DFT results

compound, space group, case, lab value, method, result
RuTe2, Pa-3, element: Te, "standard entropy = 94.95 J/(mol K) (powder, 298.15 K, adiabatic calorimetry)", "PBEsol, harmonic", "upper bound over lower bound of the lowest phononic bandgap from DFT-PBEsol (taken as 1 without a gap) 1; E_ZPE from PBEsol phonons 31.1 meV atom⁻¹; vibrational contribution to the entropy at T = 298 K from DFT-PBEsol 97.2 J/(mol K); Te-projected mean phonon frequency from PBEsol 153 cm-1; mean force constant of Te (PBEsol) 191 N/m; 1D u_rms (Te, 0 K, PBEsol) 0.0311 Å"
α-Al2O3, -, -, "heat capacity = 78.99 J/(mol K) (α (corundum), 298 K)", "r2SCAN, quasi-harmonic to first order, at constant pressure, with the electrons' part, if any", r2SCAN isobaric heat capacity at room temperature 80.0 J/(mol K)